{"formula": "γ-dinickel orthosilicate", "xc": "r2SCAN+U", "electron effective mass mn* (density of states) [mₑ]": 5.0, "Nc at room temperature [per cm³]": 2.8e+20, "energy offset of the next same-spin conduction band [eV]": 0.05, "mh* [mₑ]": 2.1, "hole density-of-states effective mass [mₑ]": 2.4, "effective valence band density of states (300 K) [per cm³]": 9.4e+19}
{"formula": "trigonal Sn2PtSe6", "sg": "P-3m1", "xc": "r2SCAN+rVV10", "average volume per atom [Å³ per atom]": 24.6}
{"formula": "RbKTe2", "sg": "P-62m", "xc": "r2SCAN+rVV10", "stiffness coefficient c11 [GPa]": 24.0, "stiffness coefficient c12 [GPa]": 13.5, "stiffness coefficient c13 [GPa]": 8.9, "stiffness coefficient c33 [GPa]": 23.5, "stiffness coefficient c44 [GPa]": 8.5}
{"formula": "orthorhombic IrAgCu2Al4", "sg": "Cmm2", "xc": "PET-OMat-S (machine-learned potential)", "lowest zone-center optical phonon frequency (negative if imaginary) [1/cm]": 58.77}
{"formula": "orthorhombic La2CuAu", "sg": "Pmn2_1", "xc": "DFT-r2SCAN", "mean Bader charge on lanthanum atoms [e]": 1.30, "mean Bader charge on copper atoms [e]": -0.98, "mean Bader charge on gold atoms [e]": -1.62}
{"formula": "rhombohedral HfZr3N4", "sg": "R-3m", "xc": "DFT-r2SCAN", "reflectance at 450 nm [%]": 83, "reflectance at 550 nm [%]": 93, "reflectance at 633 nm [%]": 95, "reflectance at 650 nm [%]": 96}
{"formula": "Lu3AgO6", "sg": "P-1", "xc": "DFT-PBEsol", "bulk modulus [GPa]": 160}
{"formula": "orthorhombic YMnPb2", "sg": "Pbam", "xc": "DFT-r2SCAN", "formation energy [eV/atom]": -0.33}
{"formula": "rhombohedral Y8C3OS3", "sg": "R-3m", "xc": "DFT-r2SCAN", "Fermi-level density of states [per eV per atom]": 0.32}
{"formula": "tetragonal Ta4N3", "sg": "I4/mmm", "xc": "MS-B86bl", "mean density of states in a window of roughly ±0.2 eV centred on EF [states/eV per atom]": 0.302}
{"formula": "orthorhombic Y2ScZr", "sg": "Amm2", "xc": "DFT-r2SCAN", "nearest-neighbour Sc–Zr distance [Å]": 3.01, "nearest-neighbour Y–Sc distance [Å]": 3.33, "nearest-neighbour Y–Zr distance [Å]": 3.38}
{"formula": "rhombohedral lanthanum scandium oxide", "sg": "R-3", "xc": "DD-RSH-CAM", "computed smallest direct gap [eV]": 6.979, "expt.": "LaScO3 (Pnma): band gap 6.0 eV (onset of optical conductivity)"}
{"formula": "orthorhombic DyAsS", "sg": "Pnma", "case": "holes", "xc": "DFT-HSE06", "maximum power factor per unit relaxation time (PF/τ) at 600 K [×10¹⁰ W/(m K² s)]": 15, "maximum power factor per unit relaxation time (PF/τ) at 900 K [×10¹⁰ W/(m K² s)]": 44}
{"formula": "Cd(OH)2", "sg": "Cm", "case": "(010) surface", "xc": "DFT-r2SCAN", "surface energy γ [J m-2]": 0.56}
{"formula": "epsilon-bismuth sesquioxide", "case": "Cl-for-O substitution, Wyckoff position 8e (0.13, 0.06, 0.83), at the chemical potential limit most favorable to the defect", "xc": "r2SCAN with HSE06 band edges", "defect formation energy ΔHD,q (q = +1, EF = EV) [eV]": -0.39, "defect formation energy ΔHD,q (q = 0, EF = EV) [eV]": 2.06, "defect formation energy ΔHD,q (q = -1, EF = EV) [eV]": 5.00}
{"formula": "orthorhombic CaMg7Ni5", "sg": "Imm2", "xc": "DFT-r2SCAN", "real dielectric function ε1(633 nm)": -7.1, "imaginary part of the dielectric constant at a wavelength of 633 nm": 15}
{"formula": "trigonal Cs2GdYTe4", "sg": "P-3m1", "xc": "r2SCAN+rVV10 shifted to the HSE06 gap", "RI (long-wavelength limit)": 2.47, "electronic dielectric constant": 6.12, "index of refraction n for 589 nm light": 2.79, "zero-frequency electronic birefringence Δn(0)": 0.105, "double refraction for 589 nm light": 0.232, "energy at which direct absorption first reaches 1 per micrometre [eV]": 2.52}
{"formula": "cubic Fr2CoF6", "sg": "Fm-3m", "xc": "r2SCAN+U", "effective valence band density of states (300 K) [per cm³]": 2.3e+20, "splitting between the top valence band and the next same-spin band [eV]": 0.00, "splitting between the highest spin-up and highest spin-down valence states [eV]": 0.35}
{"formula": "orthorhombic Sc2ZrRu", "sg": "Imm2", "xc": "DFT-r2SCAN", "Im ε_inter at ħω = 3 eV": 15, "Im ε_inter at ħω = 5 eV": 9.2}
{"formula": "film of HfTe3 (001) on SrN6 (011)", "xc": "r2SCAN+rVV10", "remark": "this method failed a lab check: work of separation", "work of separation (WoS) [J m-2]": 0.26}
{"formula": "tetragonal Mg2Cd2Te3Se", "sg": "P-4m2", "xc": "DD-r2SCANH with spin-orbit coupling", "computed bandgap [eV]": 2.34}
{"formula": "orthorhombic NbNF2", "sg": "Pnma", "xc": "r2SCAN+rVV10", "total magnetic moment per atom [Bohr magnetons per atom]": 0.00}
{"formula": "monoclinic LuBiO4(010)", "sg": "C2/c", "case": "5.5 Å thick film", "xc": "DFT-HSE06", "computed smallest direct gap [eV]": 2.896}
{"formula": "Sr2YPd4Ga3", "sg": "P-4m2", "xc": "DFT-r2SCAN", "Im ε_inter at ħω = 0.5 eV": 79, "Im ε_inter at ħω = 0.75 eV": 44, "Im ε_inter at ħω = 1 eV": 27, "Im ε_inter at ħω = 1.25 eV": 25, "Im ε_inter at ħω = 1.5 eV": 22, "Im ε_inter at ħω = 2 eV": 11}
{"formula": "orthorhombic RbGdZnSe3", "sg": "Cmcm", "xc": "r2SCAN+rVV10 shifted to the HSE06 gap", "RI (long-wavelength limit)": 2.32, "electronic dielectric constant": 5.36, "index of refraction n for 589 nm light": 2.46, "zero-frequency electronic birefringence Δn(0)": 0.127, "double refraction for 589 nm light": 0.163, "Abbe number (νd)": 12}
{"formula": "MgCdSnS3", "sg": "P3m1", "xc": "r2SCAN+D3(BJ)", "CBM effective mass [mₑ]": 0.29}
{"formula": "tetragonal BaCu2P2", "sg": "I4/mmm", "xc": "PET-OMAD-S (machine-learned potential)", "lowest zone-center optical phonon frequency (negative if imaginary) [1/cm]": 73.13}
{"formula": "tetragonal Zr3Ga2", "sg": "P4/mbm", "xc": "DFT-r2SCAN", "modulus of rigidity [GPa]": 71.3, "modulus of elasticity [GPa]": 177, "Poisson's ratio": 0.25, "calculated density [g/cm^3]": 6.86, "bulk modulus of elasticity [GPa]": 116, "universal anisotropy": 0.47}
{"formula": "monoclinic LuIn4GaN6", "sg": "C2/m", "xc": "PET-OMAD-S (machine-learned potential)", "lowest zone-center optical phonon frequency (negative if imaginary) [1/cm]": 93.55}
{"formula": "tetragonal TiNb14V", "sg": "P4/mmm", "xc": "DFT-r2SCAN", "formation energy [eV/atom]": 0.02}
{"formula": "MgHgF4", "sg": "P21/c", "xc": "r2SCAN+rVV10", "bulk modulus [GPa]": 88}
{"formula": "monoclinic La2PdAg", "sg": "P2_1/m", "xc": "DFT-r2SCAN", "formation energy [eV/atom]": -0.55}